Computed values

[HSE06+D3] orthorhombic alpha-CuSCN: theoretical least direct gap = 3.79 eV; vs experiment: CuSCN (rhombohedral beta-CuSCN, R3m): smallest direct gap = 3.84 eV (film, UV-vis absorption)
[r²SCAN+rVV10] C8H10N4O4S (No. 2): theoretical least direct gap = 1.69 eV
[HSE06] Ta2Fe2O7 (No. 12): theoretical least direct gap = 3.02 eV, theoretical band gap with spin-orbit coupling = 2.98 eV
[HSE06] SrGeTe3 (No. 14): theoretical least direct gap = 0.95 eV, theoretical band gap with spin-orbit coupling = 0.83 eV, theoretical least direct gap with spin-orbit coupling = 0.83 eV